Simulation summary

Calculations on CaLa6Co2 (Immm) with r2SCAN meta-GGA yield a shortest La–Co bond length of 2.39 Å, a shortest Ca–Co bond length of 3.07 Å and a shortest Ca–La bond length of 3.34 Å. Calculations on the (101) surface plane of Ti2Pt2GaBi (#122) (outermost layer Pt, subsurface TiBi and, on the other side, outermost layer TiBi, subsurface Pt) with r2SCAN meta-GGA yield a mean surface energy γ of 1.57 J/m2, an energy of filled surface states above the top of the valence band of 0.26 eV, a depth of empty surface states below the conduction band minimum of 0.46 eV and a tensile surface stress averaged over both faces and all in-plane directions of 2.1 N/m. Calculations on the (11-21) surface plane of SrVTeO6 (#149) with r2SCAN meta-GGA yield a surface formation energy of 0.58 J/m2. Calculations on SrTb2S4 (#62) (T/K = 600) with r2SCAN meta-GGA yield a κ_L ∥ a (within one 100 nm grain) of 0.58 W m-1 K-1, an intragrain lattice thermal conductivity along b for a grain size of 100 nm of 1.4 W m-1 K-1 and a single-grain lattice thermal conductivity κ_l (c axis, 100 nm grain) of 0.80 W m-1 K-1. With r2SCAN meta-GGA, we obtain for CaRhCuSi2 (#119) an unscreened plasma frequency of 5.00 eV, a root-mean-square Fermi velocity of 5.66 ×10⁵ m/s, a ρ_0 × λ of 12.1 ×10⁻¹⁶ Ω m², a plasma frequency along the direction where it is lowest of 4.95 eV, a Drude plasma energy (maximum over directions) of 5.10 eV and a product of resistivity and electron mean free path along the most favourable axis of 12.0 ×10⁻¹⁶ Ω m². Calculations on HfCoPt2 (#123) with r2SCAN meta-GGA yield an elastic stiffness constant C11 of 318 GPa, an elastic stiffness constant C12 of 160 GPa, an elastic stiffness constant C13 of 160 GPa, an elastic stiffness constant C33 of 375 GPa, an elastic stiffness constant C44 of 124 GPa and an elastic stiffness constant C66 of 166 GPa. Calculations on Pb3O4 (Pbam) with r2SCAN meta-GGA yield a mean atomic volume of 17.0 Å3/atom. In the lab, Pb3O4 (P42/mbc) shows a volume of 18.20 Å³/atom (293 K, diffraction). With r2SCAN meta-GGA, we obtain for MnZn2Ga (#139) an optical reflectivity R at 450 nm of 63 %, an optical reflectivity R at 550 nm of 61 %, an optical reflectivity R at 633 nm of 51 % and an optical reflectivity R at 650 nm of 50 %. With r2SCAN, with independent particles, we obtain for Re7B3 (P63mc) a k_film(365 nm) of 3.01 and a Re(ñ) of the film at 365 nm of 3.34. With r2SCAN + SOC, we obtain for electrons as charge carriers in PdSnSe4 (#12) (remark: The undoped crystal's own electrons and holes change the coefficient by 10 μV/K or more up to 10¹⁹ per cm³ at 300 K, up to 10²⁰ at 600 K and up to 10²⁰ at 900 K, and the second set's often at heavier doping and lower temperature too. Those values hang on the gap, and on giving electrons and holes the same relaxation time. r2SCAN usually makes a gap too narrow. HSE06 gives these bands a gap of 0.32 eV) a Seebeck coefficient S at T = 900 K and doping concentration 1e+18 cm⁻³ of -16 μV/K, a Seebeck coefficient S at T = 900 K and doping concentration 1e+19 cm⁻³ of -31 μV/K, a Seebeck coefficient S at T = 900 K and doping concentration 1e+20 cm⁻³ of -155 μV/K and a Seebeck coefficient S at T = 900 K and doping concentration 1e+21 cm⁻³ of -166 μV/K. With r2SCAN meta-GGA, we obtain for ScRh2Sb (#123) a formation energy per atom of -0.80 eV/atom. Calculations on the (010) surface plane of Ga2GeO4 (#40) (outermost layer Ge, subsurface 2 O and, on the other side, outermost layer 2 Ga, subsurface 3 O) with r2SCAN meta-GGA yield a mean surface energy γ of 0.80 J/m2, an energy of filled surface states above the top of the valence band of 0.12 eV, a depth of empty surface states below the conduction band minimum of 0.76 eV and a tensile surface stress averaged over both faces and all in-plane directions of -0.1 N/m. With HSE06 hybrid DFT, we obtain for the (110) surface plane of CuHg2GaS4 (#82) (outermost layer half a plane of CuHg, subsurface S, from the bulk band edges) a surface ionization potential of 6.59 eV. With r2SCAN meta-GGA, we obtain for TaNbW4Mo10 (#123) a density of 12.83 g/cc, a mean nearest-neighbour distance of 2.744 Å, a lattice parameter a of 6.341 Å, a c-axis lattice parameter of 6.337 Å, an average nearest-neighbor distance around Nb (CN = 8) of 2.743 Å and an average nearest-neighbor distance around Ta (CN = 8) of 2.747 Å. With PBEsol+DMFT, we obtain for Ta4Pt5Pd (#123) a largest long-lived d-shell local moment in the paramagnetic state of 0.051 μB, a largest instantaneous d-shell magnetic moment of 0.743 μB and a quasiparticle mass enhancement 1/Z of 1.015. Calculations on Li2CdGeSe2Te2 (#42) with PET-OMAD-S (machine-learned potential) yield a frequency of the lowest Γ-point optical mode (negative values denote imaginary frequencies) of 39.36 cm-1. Calculations on LiZnInSe3 (#8) with MACE-MPA-0+D3(BJ) (machine-learned potential) yield a mean atomic volume of 24.6 Å3/atom. With r2SCAN+rVV10, we obtain for CsRbNpBr6 (#163) a 300 K effective density of valence-band states N_V of 4.2e+20 per cm³, an E(VB) − E(VB−1) in the spin channel of the valence-band maximum of 0.00 eV and an absolute energy difference between the majority- and minority-spin VBMs of 0.48 eV. Calculations on P63/mcm Hf5Ge3(10-10) on F-43m BeTe(110) with r2SCAN+rVV10 (remark: this method failed a lab check: work of separation) yield a work of separation of 1.65 J/m2. With r2SCAN + SOC, we obtain for p-type carriers in Cu3VTeS3 (#160) (remark: The undoped crystal's own electrons and holes change the coefficient by 10 μV/K or more up to 10¹⁸ per cm³ at 900 K, and the second set's often at heavier doping and lower temperature too. Those values hang on the gap, and on giving electrons and holes the same relaxation time. r2SCAN usually makes a gap too narrow. HSE06 gives these bands a gap of 1.56 eV) a Seebeck coefficient S at T = 900 K and doping concentration 1e+18 cm⁻³ of 457 μV/K, a Seebeck coefficient S at T = 900 K and doping concentration 1e+19 cm⁻³ of 459 μV/K, a Seebeck coefficient S at T = 900 K and doping concentration 1e+20 cm⁻³ of 283 μV/K and a Seebeck coefficient S at T = 900 K and doping concentration 1e+21 cm⁻³ of 136 μV/K. With r2SCAN with HSE06 band edges, we obtain for the point defect In_{i} in Bi3In5S12 (#12) (remark: further charges may be stable) a (3+/+) thermodynamic transition level above the valence band edge of 1.17 eV and a (3+/+) thermodynamic transition level below the conduction band edge of 0.91 eV. Calculations on Ca2HfPt4Si3 (P-4m2) with r2SCAN meta-GGA yield an unscreened plasma frequency of 3.49 eV, a root-mean-square Fermi velocity of 3.74 ×10⁵ m/s, a ρ_0 × λ of 16.1 ×10⁻¹⁶ Ω m², a plasma frequency along the direction where it is lowest of 2.70 eV, a Drude plasma energy (maximum over directions) of 3.82 eV and a product of resistivity and electron mean free path along the most favourable axis of 13.8 ×10⁻¹⁶ Ω m². Calculations on CsCuCdTe2 (#67) with PBE0 yield a calculated bandgap of 3.34 eV. Calculations on Hf3CuZn3 (#44) with r2SCAN meta-GGA yield a magnetic moment per atom of 0.06 μB/atom.